DFT results

formula; space group; case; method; remark; result; lab value
PdCu2Au2Zn2; C2/m, No. 12; -; r²SCAN; -; bulk modulus 147 GPa; -
Si (silicon); -; substitutional iridium; r2SCAN with HSE06 band edges; -; emission width at 300 K (electron capture at charge +1) 0.23 eV; -
Er3Ir4Ge13; Pm-3n; -; r²SCAN; -; "electrons per atom (filled shells, Ge 4p) 2.6; band centre from the Fermi level (filled shells, Ge 4p) -3.84 eV"; -
CsHg2UI6; R-3; -; r2SCAN+U; -; "nearest neighbours (U–I) 2.93 Å; nearest neighbours (Cs–I) 3.89 Å; nearest neighbours (Cs–Hg) 3.95 Å"; -
CsFeBP2O8(OH); P21/c; -; r2SCAN+U; -; "elastic constant (C44) 28.9 GPa; elastic constant (C55) 30.3 GPa; elastic constant (C66) 50.4 GPa; elastic constant (C15) 21.0 GPa; elastic constant (C25) 19.3 GPa; elastic constant (C35) 12.6 GPa"; -
Sr2CaWO6; I4/m, No. 87; lanthanum replacing calcium, in the growth that favours it most; r2SCAN with HSE06 band edges; "further charges may be stable; The perfect crystal gains by a distortion that a defect or a carrier set off in another calculation, so it is probably unstable at 0 K, and these numbers are for the undistorted form"; "formation energy with Fermi level at valence band top (charge +2) -4.10 eV; formation energy with Fermi level at valence band top (charge +1) -2.80 eV"; -
Ag2HgSnS4; I-42m, No. 121; -; r2SCAN+rVV10; -; "mean phonon frequency (Ag) 68 cm-1; mean phonon frequency (Hg) 53 cm-1; mean phonon frequency (Sn) 140 cm-1; mean phonon frequency (S) 244 cm-1"; -
LaMgIn; P-62m, No. 189; -; r²SCAN; -; "elastic constant (C11) 83.4 GPa; elastic constant (C12) 25.1 GPa; elastic constant (C13) 34.3 GPa; elastic constant (C33) 91.0 GPa; elastic constant (C44) 47.7 GPa"; -
Zr2MoZn; P4/mmm, No. 123; -; r²SCAN; -; "states at the Fermi level per eV per atom of its element (Zr 4d) 0.92; states at the Fermi level per eV per atom of its element (Mo 4d) 1.00; states at the Fermi level per eV per atom of its element (Zn 3d) 0.020"; -
amorphous Si35.8Ca5.4O22.3N36.5; -; -; r²SCAN; a learned potential made the glass; static dielectric constant 8.697; -
KMg2BiSe; P2/m, No. 10; -; r2SCAN+rVV10; -; magnetic moment 0.00 μB per atom; -
NiSbAsO6; P-31c, No. 163; -; r2SCAN+U; without LO-TO splitting; highest zone-center phonon 733 cm⁻¹; -
FePt2Zn; I4/mmm, No. 139; -; r²SCAN; -; formation energy -0.49 eV per atom; -
ZrMn6Ga6; Imm2; -; r²SCAN; -; "electrons per atom (filled shells, Ga 4p) 2.4; band centre from the Fermi level (filled shells, Ga 4p) -3.37 eV"; -
Cs2ScAlTe4; C2; +3% biaxial strain in the (001) plane; SOGGA11; doubtful: it relaxed to a cell whose proportions differ from the given one's by over 8%; "lowest optical phonon at the zone centre (negative if imaginary) 10.11 cm⁻¹; mean electronic relative permittivity 3.217; long-wavelength refractive index (mean over directions) 1.794"; -
(001)-oriented CrTe3O12 surface; P21, No. 4; -; r2SCAN+rVV10; -; "surface semilocal ionisation energy 9.21 eV; surface semilocal electron affinity 7.38 eV"; -
Mg3BeAl8O16; P63mc; at 300 K; r²SCAN; -; "cubic forces at classical thermal displacements percent of harmonic 12; four phonon percent of heat carrying phonons scattering 2; tunnelling percent of conductivity 4"; -
YSc4As5; Immm; -; r²SCAN; -; bulk modulus 89 GPa; -
W2MoSe6; P-6m2, No. 187; fluorine replacing selenium, site 2g at 0 0 0.08, in the growth that favours it most; r2SCAN+rVV10 with HSE06 band edges; further charges may be stable; formation energy with Fermi level in mid gap 1.67 eV; -
Ca2RuSn2; C2/m, No. 12; -; r²SCAN; -; states at Fermi level with spin-orbit coupling 0.66 per eV per atom; -
Rh4AsTe3; Pmm2, No. 25; -; r²SCAN; -; "shear modulus 37 GPa; Young's modulus 102 GPa"; -
In2GaF5; C2/c, No. 15; vacancy on the fluorine sublattice, site 8f at 0.06 0.31 0.16; DD-RSH-CAM; -; "transition level above valence band (+1/-1) 2.63 eV; transition level below conduction band (+1/-1) 1.02 eV"; -
GaAlSb2; I-42d, No. 122; -; G0W0 from r2SCAN; -; theoretical band gap by G0W0 1.55 eV; -
Ca2PtO4; Pbam, No. 55; temperature: 300, grain: 20; r²SCAN; -; lattice thermal conductivity along c at 300 K by the Boltzmann equation in r2SCAN 29.96 W/(m K); -
alpha-NaFeO2-type SrHfN2; R-3m, No. 166; -; r²SCAN; -; static dielectric constant 108.0; -
NbAs (niobium arsenide); I41md, No. 109; -; r2SCAN+rVV10; -; bulk modulus 176 GPa; bulk modulus = 179.6 GPa (tetragonal, powder, 300 K, high-pressure XRD)
B5AlAs2Sb4; P3m1, No. 156; -; PBEsol+D3(BJ); doubtful: it includes the strain energy of another functional's geometry; formation energy 0.34 eV per atom; -
HfTi2; P-62m, No. 189; -; r²SCAN; -; resistivity times mean free path along worst axis 21.5 ×10⁻¹⁶ Ω m²; -
Ba4RuIr2O10; Cmc21; -; r²SCAN; -; "electrons per atom (filled shells, Ba 5p) 5.9; band centre from the valence band top (filled shells, Ba 5p) -12.27 eV; electrons per atom (filled shells, Ru 4d) 5.8; band centre from the valence band top (filled shells, Ru 4d) -4.47 eV; electrons per atom (filled shells, Ir 5d) 6.8; band centre from the valence band top (filled shells, Ir 5d) -3.70 eV"; -
La4O4S3; Amm2, No. 38; at 600 K; r²SCAN; -; "frequency below which heat is carried (50%) 54 cm-1; frequency below which heat is carried (90%) 216 cm-1"; -
Ta4Mo3Mn; P4/mmm, No. 123; -; r²SCAN; -; "plasma frequency 6.27 eV; rms Fermi velocity 6.56 ×10⁵ m/s; resistivity times mean free path 9.06 ×10⁻¹⁶ Ω m²; lowest plasma frequency 5.01 eV; highest plasma frequency 6.81 eV; resistivity times mean free path along best axis 7.78 ×10⁻¹⁶ Ω m²"; -
hexagonal BeO(11-20)/orthorhombic Si2N2O(010); -; -; r2SCAN+rVV10; -; "work of separation 2.67 J/m²; shortest distance across 1.65 Å; interface dipole -1.14 eV"; -